Computed values

compound  space group  case  theory  remark  result
Y$_2$RhSn (010) surface  P2$_1$/m, #11  film thickness 5.8 Å  PBEsol  -  calculated band gap 0.00 eV
rhombohedral Ga$_2$O$_3$ (01$\bar{1}$2)/InGaN$_2$ (010) [wurtzite (10-10)] interface  -  -  r²SCAN+rVV10 with HSE06 band edges  -  valence offset (film less substrate) -2.15 eV; conduction offset (film less substrate) 0.89 eV
beta-OsP4  P-1  (111) surface, ending in P over P and Os, from the bulk band edges  HSE06  -  surface ionization energy 5.62 eV
Rb2NaHoCl6  I4/m  -  r²SCAN+rVV10  -  formation energy -2.49 eV per atom
LaHgSbO  P4/nmm, #129  keeping the LaHgAsO lattice  r2SCAN  -  lowest optical phonon at the zone centre (negative if imaginary) 48.96 cm⁻¹
La$_3$Si$_2$O$_7$Cl$_3$  P2$_1$, #4  -  an estimate of Ce³⁺'s light (r²SCAN+U ΔSCF and a learned potential's force constants, scaled to measurement)  -  estimated energy of Ce³⁺'s 5d-4f emission 3.43 eV
Mg2RuFeO6  R3  R3 order with 77% unlike pairs  r2SCAN  doubtful  density 4.900 g/cm³; mean distance to the nearest neighbour 1.962 Å; lattice constant a 5.085 Å; lattice constant c 27.38 Å
Sm$_2$O$_2$Te (103)/cubic C (100) junction  -  -  r²SCAN+rVV10  -  shortest distance across 1.40 Å